tetragonal Zr$_{2}$WIn (P4/mmm, No. 123); MS-PBEl; mean atomic volume: 20.4 Å³ per atom
orthorhombic Sr$_{2}$LaNbN$_{4}$ (Pmn2$_{1}$, No. 31); r2SCAN meta-GGA; mean atomic volume: 19.5 Å³ per atom
cubic Ni$_{2}$GaAl (Fm$\bar{3}$m, No. 225); DFT (PBEsol); mean atomic volume: 11.8 Å³ per atom
Y4B (Cmmm); r2SCAN meta-GGA; mean atomic volume: 29.7 Å³ per atom
Sc3Rh4TiTe4 (P-43m); r2SCAN meta-GGA; mean atomic volume: 20.4 Å³ per atom
monoclinic C$_{4}$H$_{7}$N$_{3}$O$_{5}$S (Cc, No. 9); r²SCAN+rVV10; mean atomic volume: 9.2 Å³ per atom; vs measured: volume = 9.59 Å³/atom (120 K, diffraction)
rhombohedral Zn$_{2}$SnSiO$_{6}$ (R3, No. 146); rigid-ion Morse (force field); mean atomic volume: 9.9 Å³ per atom
tetragonal MoCo$_{4}$Al$_{3}$ (P4/mmm, No. 123); r2SCAN meta-GGA; mean atomic volume: 12.0 Å³ per atom
diamond (C); r²SCAN, at 300 K with vibrations; mean atomic volume: 5.7 Å³ per atom; vs measured: volume = 5.67 Å³/atom (diffraction)
KNa2As (Fm-3m); r2SCAN meta-GGA; mean atomic volume: 24.5 Å³ per atom
Mg4Ru2CuAg (P4/mmm), 2 + 2 superlattice; HSE12s; mean atomic volume: 15.5 Å³ per atom
Sb2Te3 (R-3c), +1% uniaxial strain along [1-100]; TM; mean atomic volume: 34.2 Å³ per atom; vs measured: unstrained Sb2Te3 (R-3m): volume = 31.97 Å³/atom (302 K, diffraction)
TaMo3 (Immm); HSE06 hybrid DFT; mean atomic volume: 16.0 Å³ per atom
cubic Nb$_{3}$Tc (Fm$\bar{3}$m, No. 225); r2SCAN meta-GGA; mean atomic volume: 16.8 Å³ per atom
Y2ZnS (Cmcm); r2SCAN meta-GGA; mean atomic volume: 22.4 Å³ per atom
La4Bi2O9 (P1); r2SCAN meta-GGA; mean atomic volume: 19.9 Å³ per atom
monoclinic Y$_{6}$O$_{8}$(O$_{2}$) (C2/m, No. 12); r2SCAN meta-GGA; mean atomic volume: 13.2 Å³ per atom
monoclinic BiSbF (P2$_{1}$/c, No. 14); r²SCAN+rVV10; mean atomic volume: 24.8 Å³ per atom
monoclinic Th$_{3}$Ir$_{2}$Ge$_{4}$ (C2/m, No. 12); r2SCAN meta-GGA; mean atomic volume: 21.9 Å³ per atom
orthorhombic Sc$_{3}$Ag$_{2}$Sn (Cmmm, No. 65); r2SCAN meta-GGA; mean atomic volume: 20.9 Å³ per atom
orthorhombic VCu$_{2}$ (Immm, No. 71); DFT (PBEsol); mean atomic volume: 11.8 Å³ per atom
orthorhombic Ti$_{2}$In (Cmcm, No. 63), (001)-plane biaxial strain: -1.5%; r²SCAN+SOC; mean atomic volume: 18.0 Å³ per atom
MnGa2 (P-1); r2SCAN meta-GGA; mean atomic volume: 15.1 Å³ per atom
orthorhombic ScCo$_{2}$GaC (Cmcm, No. 63); r2SCAN meta-GGA; mean atomic volume: 12.6 Å³ per atom